Simulation summary

[r²SCAN+U] CrTiO3 in P1: elastic constant (C11) = 322 GPa, elastic constant (C12) = 144 GPa, elastic constant (C13) = 156 GPa, elastic constant (C22) = 364 GPa, elastic constant (C23) = 165 GPa, elastic constant (C33) = 318 GPa
[r²SCAN] thallium nickelate (TlNiO3) in Pnma: magnetisation = 0.22 T, spin polarisation at Fermi level = 100 %
[r²SCAN+D3(BJ)] ZrSe2Br2 in P-1, 2D slab, 1L nanosheet: cleavage energy = 0.24 J/m2
[r²SCAN+rVV10] NaHgAs in Pnma: net moment = 0.00 μB/atom
[r²SCAN] InSiS3 in P-31m: density = 3.45 g/cm³, energy above competing phases = 14 meV/atom, cohesive energy = 3.91 eV/atom
[r²SCAN] Ni4PdCo in P2/m (remark: doubtful: the cells may be in different spin or electronic states, so their differences needn't come from the stated change): density of states within about 0.4 eV of the Fermi level = 1.076 states/eV per atom, spin polarisation near the Fermi level = -75.89 %, largest spin moment on one atom = 2.134 μB
[r²SCAN] SnAu3Ca2 in Pmm2 (remark: metallic, and in good metals electrons carry most of the heat): bulk over shear modulus = 2.78, longitudinal sound speed = 3.15 km/s, transverse sound speed = 1.56 km/s, mean sound speed = 1.75 km/s, Debye temperature = 182 K, minimum lattice thermal conductivity = 0.43 W/(m K)
[r²SCAN] double perovskite lanthanum magnesium titanate: static permittivity = 32.2; vs expt.: static permittivity = 27.6 (powder, microwave resonator)
[DD-RSH-CAM] AgDy3GeS7 in P6_3, Zr at the Dy position (remark: 4f levels left out): transition level above valence band (+1/0) = 2.16 eV, transition level below conduction band (+1/0) = 1.00 eV
[r²SCAN shifted to the HSE06 gap] CuGeSbO5 in C2/c: calculated onset above band gap = 0.15 eV, direct absorption at 589 nm = 14 per μm, efficiency of an ideal solar cell 0.5 μm thick by direct absorption = 20.9 %
[r²SCAN] Na4CdH6 in Cc: energy above hull = 43 meV/atom, cohesive energy = 1.93 eV/atom, density = 1.96 g/cm³
[HSE] In2PAs in Pm, +2.4% biaxial strain in the (001) plane: calculated band gap = 0.57 eV
[r²SCAN] Bi2TeO5 in P2_1/c: elastic constant (C46) = 9.1 GPa
[r²SCAN] Os5Ti3Ge2 in P4/mbm, NSP calculation: volume = 15.2 Å³/atom
[r²SCAN] AgLi2SbS4 in I-4 (remark: without LO-TO splitting): top optical phonon = 365 cm-1
[vdW-DF3-opt1] Zn3AuSr(100) surface in I4mm, 8.5 Å thick film: work function = 3.57 eV